First-principles data

In the lab, VO2 (P42/mnm) shows a volume of 9.77 Å³/atom (diffraction). rutile VO2 was studied in PBEsol+U, where its average volume per atom equals 9.8 Å³ per atom.